Computed values

TlInS₂-III
functional: r2SCAN
constant-volume heat capacity at 50 K: 42.0 J/(mol K)
constant-volume heat capacity at 100 K: 69.2 J/(mol K)
constant-volume heat capacity at 200 K: 89.6 J/(mol K)
constant-volume heat capacity at 298 K: 94.8 J/(mol K)
constant-volume heat capacity at 600 K: 98.4 J/(mol K)
constant-volume heat capacity at 1000 K: 99.2 J/(mol K)

Tl₂C₂O₄ [P2₁/c, No. 14]
functional: r2SCAN+rVV10
constant-volume heat capacity at 50 K: 60.0 J/(mol K)
constant-volume heat capacity at 100 K: 91.2 J/(mol K)
constant-volume heat capacity at 200 K: 119.2 J/(mol K)
constant-volume heat capacity at 298 K: 136.0 J/(mol K)
constant-volume heat capacity at 600 K: 168.0 J/(mol K)
constant-volume heat capacity at 1000 K: 184.8 J/(mol K)

Ba₃CrHf₂O₉ [C2/m, No. 12]
functional: r2SCAN+U
constant-volume heat capacity at 50 K: 60 J/(mol K)
constant-volume heat capacity at 100 K: 148 J/(mol K)
constant-volume heat capacity at 200 K: 258 J/(mol K)
constant-volume heat capacity at 298 K: 308 J/(mol K)
constant-volume heat capacity at 600 K: 354 J/(mol K)
constant-volume heat capacity at 1000 K: 366 J/(mol K)

NdMg₁₂ [I4/mmm, No. 139]
functional: r2SCAN
constant-volume heat capacity at 50 K: 79 J/(mol K)
constant-volume heat capacity at 100 K: 195 J/(mol K)
constant-volume heat capacity at 200 K: 280 J/(mol K)
constant-volume heat capacity at 298 K: 303 J/(mol K)
constant-volume heat capacity at 600 K: 318 J/(mol K)
constant-volume heat capacity at 1000 K: 322 J/(mol K)

La₃NbO₇ [Pnma, No. 62]
functional: r2SCAN
constant-volume heat capacity at 50 K: 46 J/(mol K)
constant-volume heat capacity at 100 K: 109 J/(mol K)
constant-volume heat capacity at 200 K: 189 J/(mol K)
constant-volume heat capacity at 298 K: 226 J/(mol K)
constant-volume heat capacity at 600 K: 260 J/(mol K)
constant-volume heat capacity at 1000 K: 268 J/(mol K)

PH₄Br [P4/nmm, No. 129]
functional: r2SCAN+rVV10
constant-volume heat capacity at 50 K: 27.6 J/(mol K)
constant-volume heat capacity at 100 K: 45.0 J/(mol K)
constant-volume heat capacity at 200 K: 62.4 J/(mol K)
constant-volume heat capacity at 298 K: 75.6 J/(mol K)
constant-volume heat capacity at 600 K: 102.6 J/(mol K)
constant-volume heat capacity at 1000 K: 122.4 J/(mol K)

Ba₃LaInO₆ [R3̄c, No. 167]
functional: r2SCAN
constant-volume heat capacity at 50 K: 67 J/(mol K)
constant-volume heat capacity at 100 K: 141 J/(mol K)
constant-volume heat capacity at 200 K: 216 J/(mol K)
constant-volume heat capacity at 298 K: 243 J/(mol K)
constant-volume heat capacity at 600 K: 266 J/(mol K)
constant-volume heat capacity at 1000 K: 272 J/(mol K)

Nd(OH)₂Cl [P2₁/m, No. 11]
functional: r2SCAN
constant-volume heat capacity at 50 K: 19.2 J/(mol K)
constant-volume heat capacity at 100 K: 47.4 J/(mol K)
constant-volume heat capacity at 200 K: 83.4 J/(mol K)
constant-volume heat capacity at 298 K: 102.6 J/(mol K)
constant-volume heat capacity at 600 K: 123.6 J/(mol K)
constant-volume heat capacity at 1000 K: 131.4 J/(mol K)

Cd2SnSiAs4 [I-4]
functional: r2SCAN+rVV10
constant-volume heat capacity at 50 K: 69.6 J/(mol K)
constant-volume heat capacity at 100 K: 126.4 J/(mol K)
constant-volume heat capacity at 200 K: 172.0 J/(mol K)
constant-volume heat capacity at 298 K: 185.6 J/(mol K)
constant-volume heat capacity at 600 K: 196.0 J/(mol K)
constant-volume heat capacity at 1000 K: 198.4 J/(mol K)

CuBO2 [I-42d]
functional: r2SCAN
constant-volume heat capacity at 50 K: 12.0 J/(mol K)
constant-volume heat capacity at 100 K: 26.0 J/(mol K)
constant-volume heat capacity at 200 K: 46.8 J/(mol K)
constant-volume heat capacity at 298 K: 62.8 J/(mol K)
constant-volume heat capacity at 600 K: 86.0 J/(mol K)
constant-volume heat capacity at 1000 K: 94.4 J/(mol K)

Cu₇Ag [Fm3̄m, No. 225]
functional: r2SCAN
constant-volume heat capacity at 50 K: 56.0 J/(mol K)
constant-volume heat capacity at 100 K: 132.0 J/(mol K)
constant-volume heat capacity at 200 K: 178.4 J/(mol K)
constant-volume heat capacity at 298 K: 189.6 J/(mol K)
constant-volume heat capacity at 600 K: 196.8 J/(mol K)
constant-volume heat capacity at 1000 K: 198.4 J/(mol K)

BiNiB₃O₇ [Aem2, No. 39]
functional: r2SCAN+U
constant-volume heat capacity at 50 K: 20 J/(mol K)
constant-volume heat capacity at 100 K: 54 J/(mol K)
constant-volume heat capacity at 200 K: 120 J/(mol K)
constant-volume heat capacity at 298 K: 173 J/(mol K)
constant-volume heat capacity at 600 K: 251 J/(mol K)
constant-volume heat capacity at 1000 K: 280 J/(mol K)

AgAlTeS [Cc, No. 9]
functional: r2SCAN+rVV10
constant-volume heat capacity at 50 K: 36.4 J/(mol K)
constant-volume heat capacity at 100 K: 60.4 J/(mol K)
constant-volume heat capacity at 200 K: 82.8 J/(mol K)
constant-volume heat capacity at 298 K: 91.2 J/(mol K)
constant-volume heat capacity at 600 K: 97.2 J/(mol K)
constant-volume heat capacity at 1000 K: 98.8 J/(mol K)

CaIn2SnTe4 [P2/m]
functional: r2SCAN+rVV10
constant-volume heat capacity at 50 K: 123.2 J/(mol K)
constant-volume heat capacity at 100 K: 172.0 J/(mol K)
constant-volume heat capacity at 200 K: 192.0 J/(mol K)
constant-volume heat capacity at 298 K: 196.0 J/(mol K)
constant-volume heat capacity at 600 K: 198.4 J/(mol K)
constant-volume heat capacity at 1000 K: 199.2 J/(mol K)

Ga₂Al₂As₂O₉ [Pbam, No. 55]
functional: r2SCAN
constant-volume heat capacity at 50 K: 32 J/(mol K)
constant-volume heat capacity at 100 K: 96 J/(mol K)
constant-volume heat capacity at 200 K: 201 J/(mol K)
constant-volume heat capacity at 298 K: 266 J/(mol K)
constant-volume heat capacity at 600 K: 339 J/(mol K)
constant-volume heat capacity at 1000 K: 360 J/(mol K)

BaCaAgBi [F-43m]
functional: r2SCAN+rVV10
constant-volume heat capacity at 50 K: 65.2 J/(mol K)
constant-volume heat capacity at 100 K: 88.0 J/(mol K)
constant-volume heat capacity at 200 K: 96.4 J/(mol K)
constant-volume heat capacity at 298 K: 98.4 J/(mol K)
constant-volume heat capacity at 600 K: 99.6 J/(mol K)
constant-volume heat capacity at 1000 K: 99.6 J/(mol K)

Nd2O3 [Ia-3]
functional: r2SCAN
constant-volume heat capacity at 50 K: 19.5 J/(mol K)
constant-volume heat capacity at 100 K: 48.5 J/(mol K)
constant-volume heat capacity at 200 K: 88.0 J/(mol K)
constant-volume heat capacity at 298 K: 104.5 J/(mol K)
constant-volume heat capacity at 600 K: 119.0 J/(mol K)
constant-volume heat capacity at 1000 K: 122.5 J/(mol K)
observed: Nd2O3 (P-3m1): heat capacity 111.3 J/(mol K) (298.15 K, evaluated compilation)

LiMnAs [P4/nmm]
functional: r2SCAN
constant-volume heat capacity at 50 K: 15.0 J/(mol K)
constant-volume heat capacity at 100 K: 39.0 J/(mol K)
constant-volume heat capacity at 200 K: 61.2 J/(mol K)
constant-volume heat capacity at 298 K: 68.1 J/(mol K)
constant-volume heat capacity at 600 K: 72.9 J/(mol K)
constant-volume heat capacity at 1000 K: 74.1 J/(mol K)

Ca5Ge3 [I4/mcm]
functional: r2SCAN
constant-volume heat capacity at 50 K: 65.6 J/(mol K)
constant-volume heat capacity at 100 K: 140.0 J/(mol K)
constant-volume heat capacity at 200 K: 180.8 J/(mol K)
constant-volume heat capacity at 298 K: 191.2 J/(mol K)
constant-volume heat capacity at 600 K: 197.6 J/(mol K)
constant-volume heat capacity at 1000 K: 198.4 J/(mol K)

wolframite-type MgWO4 [P2/c]
functional: r2SCAN
constant-volume heat capacity at 50 K: 12.0 J/(mol K)
constant-volume heat capacity at 100 K: 37.8 J/(mol K)
constant-volume heat capacity at 200 K: 82.2 J/(mol K)
constant-volume heat capacity at 298 K: 107.4 J/(mol K)
constant-volume heat capacity at 600 K: 135.6 J/(mol K)
constant-volume heat capacity at 1000 K: 144.0 J/(mol K)
observed: heat capacity 109.14 J/(mol K) (monoclinic, 298.15 K)

Ca(H₂SO₄)₂(HSO₄)₂ [P1̄, No. 2]
functional: r2SCAN+rVV10
constant-volume heat capacity at 50 K: 100 J/(mol K)
constant-volume heat capacity at 100 K: 173 J/(mol K)
constant-volume heat capacity at 200 K: 275 J/(mol K)
constant-volume heat capacity at 298 K: 356 J/(mol K)
constant-volume heat capacity at 600 K: 508 J/(mol K)
constant-volume heat capacity at 1000 K: 586 J/(mol K)

C₁₀H₁₀Cl₄MnN₂ [C2/c, No. 15]
functional: r2SCAN+rVV10
constant-volume heat capacity at 50 K: 78 J/(mol K)
constant-volume heat capacity at 100 K: 154 J/(mol K)
constant-volume heat capacity at 200 K: 227 J/(mol K)
constant-volume heat capacity at 298 K: 292 J/(mol K)
constant-volume heat capacity at 600 K: 440 J/(mol K)
constant-volume heat capacity at 1000 K: 540 J/(mol K)

KH3Cl4 [R-3c]
functional: r2SCAN
constant-volume heat capacity at 50 K: 73.6 J/(mol K)
constant-volume heat capacity at 100 K: 106.4 J/(mol K)
constant-volume heat capacity at 200 K: 132.8 J/(mol K)
constant-volume heat capacity at 298 K: 149.6 J/(mol K)
constant-volume heat capacity at 600 K: 170.4 J/(mol K)
constant-volume heat capacity at 1000 K: 183.2 J/(mol K)

V₃S₄ [C2/m, No. 12]
functional: r2SCAN
constant-volume heat capacity at 50 K: 18.9 J/(mol K)
constant-volume heat capacity at 100 K: 70.0 J/(mol K)
constant-volume heat capacity at 200 K: 131.6 J/(mol K)
constant-volume heat capacity at 298 K: 152.6 J/(mol K)
constant-volume heat capacity at 600 K: 168.7 J/(mol K)
constant-volume heat capacity at 1000 K: 172.2 J/(mol K)

MnPSe₄ [C2/m, No. 12]
functional: r2SCAN+rVV10
constant-volume heat capacity at 50 K: 38.4 J/(mol K)
constant-volume heat capacity at 100 K: 90.0 J/(mol K)
constant-volume heat capacity at 200 K: 128.4 J/(mol K)
constant-volume heat capacity at 298 K: 139.2 J/(mol K)
constant-volume heat capacity at 600 K: 147.0 J/(mol K)
constant-volume heat capacity at 1000 K: 148.8 J/(mol K)

marcasite LiO₂ [Pnnm, No. 58]
functional: r2SCAN
constant-volume heat capacity at 50 K: 4.8 J/(mol K)
constant-volume heat capacity at 100 K: 21.9 J/(mol K)
constant-volume heat capacity at 200 K: 46.5 J/(mol K)
constant-volume heat capacity at 298 K: 56.7 J/(mol K)
constant-volume heat capacity at 600 K: 68.1 J/(mol K)
constant-volume heat capacity at 1000 K: 72.0 J/(mol K)

Na₃Ca₃InP₄ [P6₃mc, No. 186]
functional: r2SCAN
constant-volume heat capacity at 50 K: 77 J/(mol K)
constant-volume heat capacity at 100 K: 168 J/(mol K)
constant-volume heat capacity at 200 K: 236 J/(mol K)
constant-volume heat capacity at 298 K: 256 J/(mol K)
constant-volume heat capacity at 600 K: 270 J/(mol K)
constant-volume heat capacity at 1000 K: 273 J/(mol K)

TaRuP [Pnma]
functional: r2SCAN
constant-volume heat capacity at 50 K: 15.3 J/(mol K)
constant-volume heat capacity at 100 K: 37.5 J/(mol K)
constant-volume heat capacity at 200 K: 59.1 J/(mol K)
constant-volume heat capacity at 298 K: 66.6 J/(mol K)
constant-volume heat capacity at 600 K: 72.6 J/(mol K)
constant-volume heat capacity at 1000 K: 74.1 J/(mol K)

MgCdSeS [R3m, No. 160]
functional: r2SCAN+rVV10
constant-volume heat capacity at 50 K: 30.0 J/(mol K)
constant-volume heat capacity at 100 K: 58.4 J/(mol K)
constant-volume heat capacity at 200 K: 84.4 J/(mol K)
constant-volume heat capacity at 298 K: 92.0 J/(mol K)
constant-volume heat capacity at 600 K: 97.6 J/(mol K)
constant-volume heat capacity at 1000 K: 99.2 J/(mol K)

AuF₂ [Cmce, No. 64]
functional: r2SCAN+rVV10
constant-volume heat capacity at 50 K: 22.8 J/(mol K)
constant-volume heat capacity at 100 K: 41.7 J/(mol K)
constant-volume heat capacity at 200 K: 60.3 J/(mol K)
constant-volume heat capacity at 298 K: 67.2 J/(mol K)
constant-volume heat capacity at 600 K: 72.6 J/(mol K)
constant-volume heat capacity at 1000 K: 74.1 J/(mol K)

Cs₂HgPdCl₆ [I4/mmm, No. 139]
functional: r2SCAN+rVV10
constant-volume heat capacity at 50 K: 131 J/(mol K)
constant-volume heat capacity at 100 K: 188 J/(mol K)
constant-volume heat capacity at 200 K: 227 J/(mol K)
constant-volume heat capacity at 298 K: 238 J/(mol K)
constant-volume heat capacity at 600 K: 247 J/(mol K)
constant-volume heat capacity at 1000 K: 248 J/(mol K)

Ag₃NbS₄ [P4̄3m, No. 215]
functional: r2SCAN+rVV10
constant-volume heat capacity at 50 K: 66.4 J/(mol K)
constant-volume heat capacity at 100 K: 116.0 J/(mol K)
constant-volume heat capacity at 200 K: 164.8 J/(mol K)
constant-volume heat capacity at 298 K: 182.4 J/(mol K)
constant-volume heat capacity at 600 K: 195.2 J/(mol K)
constant-volume heat capacity at 1000 K: 197.6 J/(mol K)